First-principles data

- LaNiRuSn2 (No. 129): PET-OMat-S (machine-learned potential) mean atomic volume 21.3 Å³/atom
- LuAg4 (No. 87): r2SCAN meta-GGA mean atomic volume 18.6 Å³/atom; vs measured: volume 18.50 Å³/atom (diffraction)
- Ca2PdGa3 (No. 69): r2SCAN meta-GGA mean atomic volume 21.2 Å³/atom
- IrPt2Ag (No. 47): optB88-vdW mean atomic volume 15.8 Å³/atom
- HfSn3O8 (No. 12): r2SCAN meta-GGA mean atomic volume 12.2 Å³/atom
- ScTi4In5 (No. 123): DFT (PBEsol) mean atomic volume 19.0 Å³/atom
- Ga2Al2B3P7 (No. 119): PET-OMAD-S (machine-learned potential) mean atomic volume 16.2 Å³/atom
- Y4FeBi (No. 15): r2SCAN meta-GGA mean atomic volume 28.3 Å³/atom
- ZnSn3O4 (No. 225): HSE06 hybrid DFT mean atomic volume 16.1 Å³/atom
- AgZn11Ga17 (No. 8): r2SCAN meta-GGA mean atomic volume 16.8 Å³/atom
- CeIn3S6 (No. 11): r2SCAN meta-GGA mean atomic volume 22.4 Å³/atom
- beta-cadmium tellurite (No. 62): vdW-DF-cx mean atomic volume 14.7 Å³/atom; vs measured: volume 14.95 Å³/atom (293 K, diffraction)